Calculated properties

Within r2SCAN with HSE06 band edges, a Cl_{Se} center in GeIrSe (P21) (site 2a at 0.34 0.26 0.94, in the growth that favours it most) is found to have a formation energy with the Fermi level at midgap of 1.06 eV.
Within DFT (PBEsol), In2Ag8Sb (C2/m) is found to have a formation energy from the elements of 0.1 eV/atom.
In the lab, SrCl2 (Fm-3m) shows a band gap of 7.5 eV (Cl K and L2). Within BEEF-vdW, fluorite-type SrCl2 is found to have a theoretical band gap of 5.3 eV.
Within DFT (r2SCAN), NaH5P2O8 (P21/c) is found to have an electron effective mass at 9° from the a axis of 0.56 m₀ and an electron effective mass perpendicular to that direction of 0.55 m₀.
Mn2PbTlSeBr5 (Amm2) was studied in HSEsol, where its theoretical band gap equals 3.5 eV.
Within DFT (r2SCAN), Zn3AuPd4 (P4/mmm) is found to have a palladium electric field gradient (Vzz) of -4.43 ×10²¹ V/m², an asymmetry parameter η of the Pd EFG tensor of 0.84, a size of the Pd NMR quadrupolar coupling CQ of 70.7 MHz and a highest ν_NQR(Pd) of 19.2 MHz.
LaIn6Bi (Cmmm) was studied in DFT (r2SCAN), where its theoretical band gap equals 0.0 eV.
Within r2SCAN+rVV10, NpCe3Tl3S8 (R-3m) is found to have a cell volume per atom of 30 Å³/atom.
double perovskite WMnBa2O6 (Fm-3m) was studied in TASK (remark: not the ground state), where its net magnetic moment μ equals 0.5 μ_B/atom.
Within DFT (r2SCAN), Ba4GeSb (C2/c) is found to have a N_5d(EF) of Ba in states/(eV·Ba atom) of 0.51, a N_4s(EF) of Ge in states/(eV·Ge atom) of 0.010, a N_4p(EF) of Ge in states/(eV·Ge atom) of 0.30, a N_5s(EF) of Sb in states/(eV·Sb atom) of 0.017 and a N_5p(EF) of Sb in states/(eV·Sb atom) of 0.072.
Within r2SCAN+rVV10, MnBi2S4 (Fd-3m) is found to have a B0 of 64 GPa.
Within DFT (r2SCAN), SmLiP4O12 (C2/c) (remark: without LO-TO splitting) is found to have a highest Γ-point phonon frequency of 1320 cm⁻¹.
Within r2SCAN with spin–orbit coupling, NbSeCl3 (P2/c) (remark: The undoped crystal's own electrons and holes change the coefficient by 10 μV/K or more up to 10¹⁹ per cm³ at 900 K, and the second set's often at heavier doping and lower temperature too. Those values hang on the gap, and on giving electrons and holes the same relaxation time. r2SCAN usually makes a gap too narrow. HSE06 gives these bands a gap of 1.81 eV) is found to have a ratio of electrical conductivity to relaxation time at 600 K without doping of 0.00026 ×10¹⁸ per Ω m s and a ratio of electrical conductivity to relaxation time at 900 K without doping of 0.011 ×10¹⁸ per Ω m s.
AgRh3La6 (P21/m) was studied in DFT (r2SCAN), where its plasma frequency ωp equals 1.62 eV, its r.m.s. Fermi speed equals 2.39 ×10⁵ m/s, its ρ0λ product equals 49.0 ×10⁻¹⁶ Ω m², its smallest principal plasma frequency equals 1.34 eV, its max. plasma freq. equals 1.91 eV and its ρλ product along the best axis equals 38.7 ×10⁻¹⁶ Ω m².
Sn4AuPt (P4/mmm) was studied in DFT (r2SCAN), where its plasma frequency ωp equals 5.85 eV, its r.m.s. Fermi speed equals 9.01 ×10⁵ m/s, its ρ0λ product equals 13.7 ×10⁻¹⁶ Ω m², its smallest principal plasma frequency equals 5.51 eV, its max. plasma freq. equals 6.46 eV and its ρλ product along the best axis equals 11.3 ×10⁻¹⁶ Ω m².
ZnAg2Mg (Imm2) was studied in DFT (r2SCAN), where its average Bader volume per Mg atom equals 6.0 Å^3, its average Bader volume per Ag atom equals 21.9 Å^3 and its average Bader volume per Zn atom equals 16.8 Å^3.
Zn16PdSc2 (R3m) was studied in DFT (r2SCAN), where its unscreened Drude plasma frequency ħω_p equals 3.63 eV, its lowest principal unscreened plasma frequency equals 3.42 eV, its energy of the lowest plasmon mode equals 12.92 eV, its LSPR quality factor −ε′/ε″ (λ = 633 nm) equals 0.03, its solar absorptance of an opaque sample equals 36 % and its T_lum (film thickness 10 nm) equals 21 %.
WF5 (C2/c) was studied in r2SCAN+U+rVV10 and HSE06, where its electronic dielectric constant equals 2.46, its ε_ion equals 3.51, its optical refractive index equals 1.57, its double refraction equals 0.084, its reflectivity below the band gap equals 0.049 and its αel equals 6.15 Å³ per formula unit.
MgIn5 (P-6m2) was studied in DFT (r2SCAN), where its interband imaginary permittivity ε″ at 0.5 eV equals 293, its interband imaginary permittivity ε″ at 0.75 eV equals 105, its interband imaginary permittivity ε″ at 1 eV equals 63, its interband imaginary permittivity ε″ at 1.25 eV equals 45, its interband imaginary permittivity ε″ at 1.5 eV equals 28 and its interband imaginary permittivity ε″ at 2 eV equals 11.
ReAg2Br6 (R-3) was studied in r2SCAN+rVV10, where its formation energy from the elements equals -0.4 eV/atom.
GaMnCrN (P-3m1) was studied in r2SCAN with spin–orbit coupling, where its magnetic anisotropy energy density equals 0.35 MJ/m³ and its E_MCA equals 0.052 meV per magnetic atom.
CsHoCdTe3 (Cmcm) was studied in hybrid DFT (HSE06) (remark: 4f levels left out), where its theoretical minimum direct band gap equals 2.26 eV, its theoretical Eg (with SOC) equals 1.94 eV and its theoretical lowest direct bandgap including spin-orbit interaction equals 2.01 eV.
Within r2SCAN+rVV10, the Pb(110)–monolayer α-In2Se3 (octahedral In down) interface is found to have an unrelaxed work of separation W_sep of 0.541 J m⁻², a vertical distance between the monolayer and the surface of 2.742 Å, a WF of the contact of 3.807 eV and a vacuum level with the sheet relative to that without it of 0.037 eV.
PtS (P42/m) (-1.5% biaxial strain in the (001) plane) was studied in DFT (r2SCAN), where its strain energy equals 6.449 meV per atom and its ⟨σ∥⟩ (tension positive) equals -4.067 GPa.